DFT results

Formula, Symmetry, Functional, Remark, Result, observed
W₈Co, "I4/mmm, No. 139", r2SCAN, doubtful: two programs disagree under PBEsol, magnetic moment per atom 0.3 μB per atom, -
FeScTeO₆, "P4₂nm, No. 102", r2SCAN+U, without LO-TO splitting, highest optical phonon frequency at Γ 782 cm⁻¹, -
ordered Ba₀.₇₅Ca₀.₂₅Se, "P4/mmm, No. 123", HSEsol, -, calculated band gap 2.7 eV, -
AuW gate on amorphous HfO₂, -, r2SCAN with HSE06 band edges, a learned potential made the glass; doubtful, Schottky barrier to the valence band 3.377 eV, -
WOCl₄, "I4, No. 79", PBE+U, -, average volume per atom 31 A^3/atom, volume = 23.94 Å³/atom (diffraction)
PdAs2 on 4H-SiC(000-1), -, r2SCAN with HSE06 band edges, this method failed its lab check, Schottky barrier to the conduction band 1.51 eV; Schottky barrier to the valence band 1.62 eV, -
LiAgGa₂Te₄, "I4̄, No. 82", r2SCAN+rVV10, without LO-TO splitting, highest optical phonon frequency at Γ 330 cm⁻¹, -
CuAsN₂, "I4̄2d, No. 122", GW (G₀W₀@HSE06), -, calculated band gap 1.3 eV, -